Compound	Symmetry	System	Theory	Remark	Result	experiment
Li2O	Pnma	C on O's site, in the growth that favours it most	r2SCAN with HSE06 band edges	further charges may be stable	defect formation energy at the valence band maximum (q = +4) -4.22 eV; defect formation energy at the valence band maximum (q = +3) -2.26 eV; defect formation energy at the valence band maximum (q = +2) -0.97 eV; defect formation energy at the valence band maximum (q = +1) 1.96 eV; defect formation energy at the valence band maximum (q = 0) 3.67 eV; defect formation energy at the valence band maximum (q = -1) 7.40 eV	-
cubic YbPd3B (ytterbium palladium boride)	Pm-3m	-	AM05	-	density of states within about 0.2 eV of the Fermi energy 3.420 states/eV per atom	-
trigonal Ge3Te2Cl6	P-3	-	DFT (PBEsol)	-	magnetic moment 0.0 μB per atom	-
trigonal CsNaSnF6 (cesium sodium tin fluoride)	P312	-	r2SCAN meta-GGA	-	average volume per atom 21 A^3/atom	CsNaSnF6 (Pbcn): volume 17.40 Å³/atom (diffraction)
In5Al3P5As3	P3m1	-	r2SCAN meta-GGA	-	minimum optical phonon frequency ω_min at the Γ point (imaginary modes negative) 27.57 cm-1; direction-averaged lattice contribution to the thermal conductivity at 300 K 21.82 W/m-K; phonon thermal conductivity perpendicular to the c-axis at 300 K 25.96 W/m-K; lattice contribution to the c-axis thermal conductivity at 300 K 13.53 W/m-K; direction-averaged lattice contribution to the thermal conductivity at 300 K with every element isotopically pure 21.87 W/m-K	-
Na3Ba2EuBiSb2	Amm2	-	r2SCAN+rVV10 shifted to the HSE06 gap	-	refractive index in the long-wavelength limit 2.82; optical permittivity ε_opt 7.96; 589 nm refractive index 3.17; Δn(λ → ∞) 0.087; birefringence (λ = 589 nm) 0.076; photon energy at which the direct absorption coefficient reaches 1 μm⁻¹ 1.18 eV	-
Pa-3 SrN2O6(110) on Fd-3m Si(110), fit 2	-	-	r2SCAN+rVV10 with HSE06 band edges	-	ΔE_v (film relative to the substrate) -4.59 eV; ΔE_c (film relative to the substrate) 0.0788 eV	-
monoclinic Y4Cr2NbSbO14	C2/m	element: Y	a learned potential, harmonic, on a structure that the potential relaxed and DFT didn't	-	lowest zone-center optical phonon frequency (MLIP, imaginary shown as negative) 56 cm-1; maximum phonon frequency at Γ from a machine-learned interatomic potential (no NAC) 850 cm-1; lowest phonon frequency at cell-doubling wavevectors from a machine-learning potential (negative if imaginary) 63 cm-1; most negative phonon frequency (MLIP, 0 if no imaginary modes) 0 cm-1; upper limit of the phonon spectrum predicted by an ML potential 862 cm-1; MLIP-predicted mean phonon wavenumber 370 cm-1	-
tetragonal intermetallic La2ScPd4Sn3	P-4m2	-	r2SCAN meta-GGA	-	density of states at the Fermi level with spin-orbit coupling 0.72 per eV per atom	-
rhombohedral ordered HgTe0.8Se0.2	R3m	-	r2SCAN+rVV10	-	interband ε_2 at 3 eV 7.4; interband ε_2 at 5 eV 7.1	-
ZrTiTe6	Pm	-	r2SCAN+D3(BJ)	-	ρ 6.637 g/cc; average nearest-neighbour interatomic distance 2.850 Å; length of lattice vector a 5.899 Å; b lattice parameter 3.837 Å; cell length c 10.10 Å; interaxial angle β in the conventional cell 97.94 degrees	-
hexagonal Ag2HfF6 (silver hafnium fluoride)	P-62m	Nb-on-Hf substitution (Nb_Hf)	HSE06 hybrid DFT	-	(+1/0) CTL above the VBM 3.09 eV; (+1/0) CTL below the CBM 1.47 eV	-
tetragonal intermetallic Pd4Ag3	I4/mmm	-	r2SCAN meta-GGA	metallic, and in good metals electrons carry most of the heat	B/G ratio 3.01; P-wave velocity V_P 4.32 km/s; shear wave velocity 2.07 km/s; average sound velocity 2.33 km/s; θ_D 276 K; minimal lattice thermal conductivity (k_min) 0.75 W/m-K	-
orthorhombic Ca4As3 (calcium arsenide)	Pbam	S-on-As substitution (S_As), site 8i at 0.16 0.18 0.23	r2SCAN+rVV10 with HSE06 band edges	further charges may be stable	(+1/0) CTL above the VBM 0.85 eV; (+1/0) CTL below the CBM 0.28 eV	-
triclinic MgFe2(PO4)2	P1	-	r2SCAN+U	-	average volume per atom 11 A^3/atom	-
rhombohedral ordered Mg0.5Hg0.5Te	R3m	-	phonons at Γ and the response to a field (r2SCAN+rVV10)	-	DC dielectric constant specified in the AMSET settings 13.3; effective phonon energy for polar optical scattering 15 meV	-